First-principles data

At the DFT (LDA) level, SrScPt₂Zn [F222] shows a theoretical band gap of 0.0 eV.
At the HISS+SOC level, YGeS [P4/nmm] shows a theoretical band gap of 0.0 eV.
At the DFT-HSE06 level, Ag₈Cr₃O₁₂I₂ [P6₃/m] shows a theoretical band gap of 2.5 eV.
At the r2SCAN+rVV10 level, Ca3Hg2 [P4/mbm] shows a theoretical band gap of 0.0 eV.
At the DFT-HSE06 level, TbP₅O₁₄ [P2₁/c] (remark: 4f levels left out) shows a theoretical band gap of 7.5 eV.
At the evGW0@r2SCAN level, CaGe₄O₉ [C2] (ε_biax = +0.5% in the (010) plane) shows a theoretical band gap of 6.0 eV.
According to G0W0 with spin-orbit coupling, Ti₃GeO₈ [P2/m] has a theoretical band gap of 3.4 eV.
According to DD-r2SCANH with spin-orbit coupling, RaZrO₃ [Pm3̄m] has a theoretical band gap of 5.5 eV.
According to DFT-HSE06, K3U2NpO9 [P-3m1] has a theoretical band gap of 3.1 eV.
According to DFT-HSE06, RbCoOs₂O₈ [C2/m] has a theoretical band gap of 0.0 eV.
According to DFT-PBEsol, Cu2SiSe4 [I-42m] (+2.4% biaxial strain in the (110) plane) has a theoretical band gap of 0.0 eV.
According to DFT-r2SCAN, Ruddlesden–Popper Cs₂PbCl₂I₂ has a theoretical band gap of 2.8 eV. As measured, Cs2PbCl2I2 (I4/mmm) has an optical gap of 3.01 eV (diffuse reflectance).
According to DFT-HSE06, a random solid solution of Ca₁.₅Sr₂.₅IrO₆ [R3̄c] has a theoretical band gap of 1.3 eV.
At the LDA (VWN) level, MgAuP [P63/mmc] shows a theoretical band gap of 0.0 eV.
According to DFT-HSE06, Ba₂ZrS₄ [I4/mmm] (geometry: r2SCAN-rVV10) has a theoretical band gap of 1.4 eV.
At the DFT (LDA) level, Hf₂Zr₂CrN₅ [Immm] (without spin polarization) shows a theoretical band gap of 0.0 eV.
At the DFT-HSE06 level, PbMo₂O₅(SeO₃)₂ [P1̄] shows a theoretical band gap of 3.3 eV.
At the DFT-HSE06 level, TiRuCoAl [F4̄3m] shows a theoretical band gap of 0.8 eV.
According to DFT-HSE06, titanium diselenide [Fd3̄m] has a theoretical band gap of 0.0 eV. Experimentally, TiSe2 (P-3m1) has a band gap of 0.07 eV.
At the DFT-HSE06 level, K₂SbAs [P2₁/c] shows a theoretical band gap of 1.2 eV.
At the SOGGA level, La₂Pd₃ZnSb₄ [P4̄m2] (cell parameters taken from La₂Ni₃ZnSb₄) shows a theoretical band gap of 0.0 eV.
At the TASK level, Ca₂H₃Br [P3̄m1] shows a theoretical band gap of 3.1 eV.
At the DFT-r2SCAN level, Nb₂WMo(1 1 0) [F4̄3m] (9.0 Å thick) shows a theoretical band gap of 0.0 eV.
According to DFT-HSE06, NaPuWO₄(SeO₄) [I4̄] has a theoretical band gap of 2.9 eV.
According to DFT-r2SCAN, Dy₂MgS₄ [Cmc2₁] (remark: 4f levels left out) has a theoretical band gap of 1.7 eV. In experiments on Dy2MgS4 (monoclinic), the band gap is 2.38 eV (single crystal).
At the LAK level, ZrTiSi₄ [Amm2] (superlattice with 1/1 periodicity) shows a theoretical band gap of 0.0 eV.
According to DFT-HSE06, TlSmSe2 [R-3m] (remark: 4f levels left out) has a theoretical band gap of 1.7 eV.
At the rMS-RPBEl level, RhAuSn₂ [P3̄m1] shows a theoretical band gap of 0.0 eV.
At the DFT-HSE06 level, Ca5GaCl5 [C2/m] shows a theoretical band gap of 1.0 eV.
At the HSE03 level, Pb₂HgO₂Cl₂ [C2/m] shows a theoretical band gap of 3.2 eV.
At the DFT-PBEsol level, Sc₄HfTiIn₆ [I4/mmm] (+2.25% (001) biaxial strain, out-of-plane dimension fixed) shows a theoretical band gap of 0.0 eV.
According to TM, the (11-20) surface of Ca2MgIn6 [P-3m1] (9.6 Å film) has a theoretical band gap of 0.0 eV.